Values from experiment

C5H11Cl2O3V (P-1, Z = 2, 173 K, diffraction) | measured | unit cell volume 473 Å³